{"formula": "WVC2", "sg": "No. 115", "xc": "MACE-MPA-0 (machine-learned potential)", "c44 [GPa]": 19.03, "ν_VRH": 0.429, "aggregate compressional wave velocity V_P [km s⁻¹]": 4.957, "transverse acoustic velocity v_T in polycrystalline form [km s⁻¹]": 1.746, "Debye characteristic temperature from elastic data [K]": 259.8}
{"formula": "tantalum monophosphide", "sg": "No. 109", "xc": "DFT (PBEsol)", "c44 [GPa]": 122.4, "highest zone-center phonon frequency of the computed cell [cm^-1]": 421.7, "ν_VRH": 0.251, "aggregate compressional wave velocity V_P [km s⁻¹]": 5.906, "transverse acoustic velocity v_T in polycrystalline form [km s⁻¹]": 3.407, "Debye characteristic temperature from elastic data [K]": 452.0}
{"formula": "Al4P3As", "sg": "No. 115", "xc": "GFN1-xTB (tight binding)", "c44 [GPa]": 46.31, "ν_VRH": 0.282, "empirically predicted hardness H_V [GPa]": 5.355, "aggregate compressional wave velocity V_P [km s⁻¹]": 6.617, "transverse acoustic velocity v_T in polycrystalline form [km s⁻¹]": 3.647, "Debye characteristic temperature from elastic data [K]": 435.4}
{"formula": "PtAlCu2", "sg": "No. 119", "xc": "MACE-MPA-0 (machine-learned potential)", "c44 [GPa]": 79.01, "ν_VRH": 0.352, "aggregate compressional wave velocity V_P [km s⁻¹]": 4.574, "transverse acoustic velocity v_T in polycrystalline form [km s⁻¹]": 2.185, "Debye characteristic temperature from elastic data [K]": 308.7}
{"formula": "Ti2MoAl5", "sg": "P4/mmm", "xc": "r2SCAN meta-GGA", "c44 [GPa]": 103.0, "ν_VRH": 0.266}
{"formula": "beta-lithium aluminide", "sg": "No. 227", "xc": "DFT (PBEsol)", "c44 [GPa]": 56.94, "direction-averaged Drude plasma frequency [eV]": 3.031, "ρ_0λ averaged over transport directions [10⁻¹⁶ Ω m²]": 31.00, "ν_VRH": 0.214, "aggregate compressional wave velocity V_P [km s⁻¹]": 7.345, "transverse acoustic velocity v_T in polycrystalline form [km s⁻¹]": 4.429}
{"formula": "AlBPSb", "sg": "P3m1", "xc": "PET-OMAD-S (machine-learned potential)", "c44 [GPa]": 33.89, "ν_VRH": 0.264, "empirically predicted hardness H_V [GPa]": 7.392, "aggregate compressional wave velocity V_P [km s⁻¹]": 6.082, "transverse acoustic velocity v_T in polycrystalline form [km s⁻¹]": 3.446, "Debye characteristic temperature from elastic data [K]": 426.2}
{"formula": "HfMoSi", "sg": "P3m1", "xc": "PET-MAD-S 1.6 (machine-learned potential)", "c44 [GPa]": 82.79, "ν_VRH": 0.331, "aggregate compressional wave velocity V_P [km s⁻¹]": 4.802, "transverse acoustic velocity v_T in polycrystalline form [km s⁻¹]": 2.411, "Debye characteristic temperature from elastic data [K]": 308.8}
{"formula": "HfWAlC", "sg": "No. 187", "xc": "PET-OMAD-S (machine-learned potential)", "c44 [GPa]": 126.4, "ν_VRH": 0.241, "aggregate compressional wave velocity V_P [km s⁻¹]": 5.190, "transverse acoustic velocity v_T in polycrystalline form [km s⁻¹]": 3.032, "Debye characteristic temperature from elastic data [K]": 411.5}
{"formula": "WMoGe2Si2", "sg": "No. 123", "xc": "MACE-MPA-0 (machine-learned potential)", "c44 [GPa]": 136.9, "ν_VRH": 0.197, "aggregate compressional wave velocity V_P [km s⁻¹]": 6.660, "transverse acoustic velocity v_T in polycrystalline form [km s⁻¹]": 4.091, "Debye characteristic temperature from elastic data [K]": 550.8}
{"formula": "Ta2RuCu", "sg": "No. 99", "xc": "PET-OMAD-S (machine-learned potential)", "c44 [GPa]": 105.6, "ν_VRH": 0.348, "aggregate compressional wave velocity V_P [km s⁻¹]": 4.672, "transverse acoustic velocity v_T in polycrystalline form [km s⁻¹]": 2.257, "Debye characteristic temperature from elastic data [K]": 305.8}
{"formula": "BeZn2Se3", "sg": "No. 119", "xc": "PET-OMAD-S (machine-learned potential)", "c44 [GPa]": 43.48, "ν_VRH": 0.286, "aggregate compressional wave velocity V_P [km s⁻¹]": 4.678, "transverse acoustic velocity v_T in polycrystalline form [km s⁻¹]": 2.559, "Debye characteristic temperature from elastic data [K]": 310.7}
{"formula": "gamma''-NbNi3", "xc": "PET-OMAD-S (machine-learned potential)", "c44 [GPa]": 122.5, "ν_VRH": 0.298, "aggregate compressional wave velocity V_P [km s⁻¹]": 6.047, "transverse acoustic velocity v_T in polycrystalline form [km s⁻¹]": 3.243, "Debye characteristic temperature from elastic data [K]": 472.2}
{"formula": "ZrPtGe", "sg": "No. 216", "xc": "DFT (PBEsol)", "c44 [GPa]": 78.94, "ν_VRH": 0.321, "aggregate compressional wave velocity V_P [km s⁻¹]": 4.878, "transverse acoustic velocity v_T in polycrystalline form [km s⁻¹]": 2.506, "Debye characteristic temperature from elastic data [K]": 312.2}
{"formula": "2H graphite (carbon)", "experiment": "C44 = 4.95 GPa (single crystal, 300 K), Poisson's ratio = 0.31 (graphite, polycrystal, 298 K, isotropic graphite, extrapolated to zero porosity)", "xc": "rev-vdW-DF2", "c44 [GPa]": 5.11, "ν_VRH": 0.207}
{"formula": "NbMoN", "sg": "No. 156", "xc": "PET-OMat-S (machine-learned potential)", "c44 [GPa]": 52.26, "ν_VRH": 0.341, "aggregate compressional wave velocity V_P [km s⁻¹]": 6.245, "transverse acoustic velocity v_T in polycrystalline form [km s⁻¹]": 3.071, "Debye characteristic temperature from elastic data [K]": 433.8}
{"formula": "MgTi3B8", "sg": "No. 191", "xc": "PET-OMAD-S (machine-learned potential)", "c44 [GPa]": 203.1, "highest zone-center phonon frequency of the computed cell [cm^-1]": 908.3, "formation energy referenced to the P6/mmm phases of MgB2 and TiB2 [meV per atom]": 17.82, "ν_VRH": 0.106, "aggregate compressional wave velocity V_P [km s⁻¹]": 10.99, "transverse acoustic velocity v_T in polycrystalline form [km s⁻¹]": 7.298}
{"formula": "copper", "sg": "No. 225", "experiment": "C44 = 75.39 GPa (single crystal, 300 K), Poisson's ratio = 0.35 (fcc, 293 K), longitudinal speed of sound = 4.76 km/s (293 K, ultrasonic), transverse speed of sound = 2300 m/s (298 K), Debye temperature = 343 K (compiled low-temperature limit)", "xc": "DFT (PBEsol)", "c44 [GPa]": 91.87, "ν_VRH": 0.341, "aggregate compressional wave velocity V_P [km s⁻¹]": 5.115, "transverse acoustic velocity v_T in polycrystalline form [km s⁻¹]": 2.512, "Debye characteristic temperature from elastic data [K]": 373.7}
{"formula": "full-Heusler LiRhGa2", "xc": "DFT (PBEsol)", "c44 [GPa]": 86.37, "ν_VRH": 0.346}
{"formula": "SrGaSiH", "sg": "P3m1", "case": "+2% biaxial strain in the (0001) plane", "xc": "DFT (PBEsol)", "c44 [GPa]": 43.38, "strain energy per atom [meV per atom]": 7.315, "ν_VRH": 0.158, "aggregate compressional wave velocity V_P [km s⁻¹]": 5.012, "transverse acoustic velocity v_T in polycrystalline form [km s⁻¹]": 3.194, "Debye characteristic temperature from elastic data [K]": 395.6}
{"formula": "chalcopyrite copper indium disulfide", "experiment": "Debye temperature = 264 K (chalcopyrite)", "xc": "DFT (PBEsol)", "c44 [GPa]": 38.69, "ν_VRH": 0.343, "aggregate compressional wave velocity V_P [km s⁻¹]": 4.790, "transverse acoustic velocity v_T in polycrystalline form [km s⁻¹]": 2.341, "Debye characteristic temperature from elastic data [K]": 284.8}
{"formula": "macedonite (lead(II) titanate)", "case": "-3% equibiaxial strain in (001)", "experiment": "unstrained PbTiO3 (P4mm): C44 = 71 GPa (single crystal, Brillouin scattering); unstrained PbTiO3 (perovskite, P4mm): Poisson's ratio = 0.2 (ceramic, approximate)", "xc": "DFT (PBEsol)", "c44 [GPa]": 45.28, "strain energy per atom [meV per atom]": 7.418, "mean in-plane stress σ_∥ (positive = tensile) [GPa]": -3.441, "ν_VRH": 0.276, "aggregate compressional wave velocity V_P [km s⁻¹]": 4.265, "transverse acoustic velocity v_T in polycrystalline form [km s⁻¹]": 2.374}
{"formula": "delafossite copper indium oxide", "xc": "DFT (PBEsol)", "c44 [GPa]": 17.58, "highest zone-center phonon frequency of the computed cell [cm^-1]": 655.8, "ν_VRH": 0.375, "aggregate compressional wave velocity V_P [km s⁻¹]": 5.360, "transverse acoustic velocity v_T in polycrystalline form [km s⁻¹]": 2.397, "Debye characteristic temperature from elastic data [K]": 336.6}
{"formula": "Hf3MoN4", "sg": "P-6m2", "xc": "SevenNet-0 (machine-learned potential)", "c44 [GPa]": 83.93, "ν_VRH": 0.357, "aggregate compressional wave velocity V_P [km s⁻¹]": 5.434, "transverse acoustic velocity v_T in polycrystalline form [km s⁻¹]": 2.562, "Debye characteristic temperature from elastic data [K]": 383.1}